In2GaN3 in I-4m2 by PET-OMAD-S (machine-learned potential) → lowest q = 0 optical phonon frequency ν_opt (minus sign if imaginary) 98.13 1/cm, average linear thermal expansion coefficient at room temperature 4.361 ppm/°C, mean Gruneisen parameter ⟨γ⟩ (300 K) 0.833, constant-pressure heat capacity (Cp) at room temperature 115.38 J/(mol K), absolute entropy at 298.15 K 126.84 J/(mol K)
B2 rhodium aluminide (RhAl) by DFT-PBEsol → average linear thermal expansion coefficient at room temperature 8.662 ppm/°C, mean Gruneisen parameter ⟨γ⟩ (300 K) 1.953, constant-pressure heat capacity (Cp) at room temperature 45.46 J/(mol K), absolute entropy at 298.15 K 49.92 J/(mol K)
RbCu2Si in R-3m, #166 by PBEsol, harmonic, at constant volume → harmonic Cv(298 K) from PBEsol 93.2 J/(mol K)
TaH2 (tantalum dihydride) in P63mc, #186 by PBEsol, harmonic → edge ratio ν_high/ν_low of the lowest-frequency vibrational band gap calculated with PBEsol (1 if no gap opens) 3.53, zero-point vibrational energy calculated with PBEsol 162.0 meV per atom, vibrational entropy at 298 K (PBEsol) 40.8 J/(mol K), harmonic Cv(298 K) from PBEsol 30.6 J/(mol K)
sylvite (potassium chloride) (KCl) by PET-OMAD-S (machine-learned potential) → average linear thermal expansion coefficient at room temperature 40.68 ppm/°C, mean Gruneisen parameter ⟨γ⟩ (300 K) 1.654, constant-pressure heat capacity (Cp) at room temperature 51.58 J/(mol K), absolute entropy at 298.15 K 84.30 J/(mol K); vs lab value: linear thermal expansion coefficient = 37.1 10⁻⁶/K (300 K), Grüneisen parameter = 1.45 (high-temperature limit, thermal expansion data), heat capacity = 51.3 J/(mol K) (298.15 K, evaluated compilation), standard entropy = 82.68 J/(mol K) (298 K)
SrAs2O6 in P-31m by PET-OMAD-S (machine-learned potential) → lowest q = 0 optical phonon frequency ν_opt (minus sign if imaginary) 123.3 1/cm, average linear thermal expansion coefficient at room temperature 5.769 ppm/°C, mean Gruneisen parameter ⟨γ⟩ (300 K) 0.776, constant-pressure heat capacity (Cp) at room temperature 162.27 J/(mol K), absolute entropy at 298.15 K 158.85 J/(mol K)
Zr2BN in Cmcm, #63 by PET-OMAD, quasi-harmonic to first order, at constant pressure (on a structure that the potential relaxed and DFT didn't) → constant-pressure heat capacity at room temperature from a machine-learning potential 77.6 J/(mol K)
α-nickel monosulfide (NiS) by DFT-PBEsol → absolute entropy at 298.15 K 62.24 J/(mol K); vs lab value: NiS (phase not stated): standard entropy = 53 J/(mol K) (298 K)
NdRh3B in Pm-3m, #221 by PBEsol, quasi-harmonic to first order, at constant pressure, with the electrons' part, if any → heat capacity at constant pressure at 300 K by PBEsol 114.0 J/(mol K)
2H delafossite cuprous ferrite (CuFeO2) by harmonic phonons (r2SCAN+U, with PBE+U's Born charges) → average phonon frequency (r2SCAN+U) 330 1/cm, phonon ω_max (r2SCAN+U) 728 1/cm, r2SCAN+U ZPE 61.3 meV per atom, CV at 298 K (harmonic, r²SCAN+U) 78.8 J/(mol K); vs lab value: CuFeO2 (R-3m): heat capacity = 19.13 cal/(mol K) (298 K)
lime (calcia) (CaO) by DFT-PBEsol → average linear thermal expansion coefficient at room temperature 11.82 ppm/°C, mean Gruneisen parameter ⟨γ⟩ (300 K) 1.599, constant-pressure heat capacity (Cp) at room temperature 42.88 J/(mol K), absolute entropy at 298.15 K 40.20 J/(mol K); vs lab value: linear thermal expansion coefficient = 12.9 10⁻⁶/K (NaCl type), Grüneisen parameter = 1.19 (lime, 298 K), heat capacity = 42.8 J/(mol K) (lime, 298 K), standard entropy = 40 J/(mol K) (298.15 K)
Na4H3Cl in Pm-3m, #221 by DFT-PBEsol (remark: doubtful) → average linear thermal expansion coefficient at room temperature 50.43 ppm/°C, mean Gruneisen parameter ⟨γ⟩ (300 K) 1.890, constant-pressure heat capacity (Cp) at room temperature 174.96 J/(mol K), absolute entropy at 298.15 K 220.32 J/(mol K)
claudetite (diarsenic trioxide) (As2O3) by r2SCAN+rVV10, harmonic, at constant volume → molar heat capacity at constant volume at 298 K (harmonic, r²SCAN) 94.5 J/(mol K); vs lab value: heat capacity = 22.86 cal/(mol K) (monoclinic, stable, 298 K)
BaIn2Po4 in I422, #97, element: Ba by PBEsol, harmonic → edge ratio ν_high/ν_low of the lowest-frequency vibrational band gap calculated with PBEsol (1 if no gap opens) 1.24, zero-point vibrational energy calculated with PBEsol 14.3 meV per atom, vibrational entropy at 298 K (PBEsol) 381.5 J/(mol K), harmonic Cv(298 K) from PBEsol 172.2 J/(mol K), phonon band centre of the Ba sublattice (DFT-PBEsol) 70 1/cm
alpha-beryllium sulphate (BeSO4) by DFT-PBEsol → absolute entropy at 298.15 K 79.68 J/(mol K); vs lab value: standard entropy = 77.9 J/(mol K) (α, tetragonal, 298 K)
TlScSe2 in R-3m, #166, element: Tl by PBEsol, harmonic → edge ratio ν_high/ν_low of the lowest-frequency vibrational band gap calculated with PBEsol (1 if no gap opens) 1.07, zero-point vibrational energy calculated with PBEsol 22.5 meV per atom, vibrational entropy at 298 K (PBEsol) 172.8 J/(mol K), phonon band centre of the Tl sublattice (DFT-PBEsol) 44 1/cm, PBEsol ⟨F⟩ of Tl 27 N/m, DFT-PBEsol per-axis ⟨u²⟩^(1/2) of Tl at T = 0 K 0.0449 Å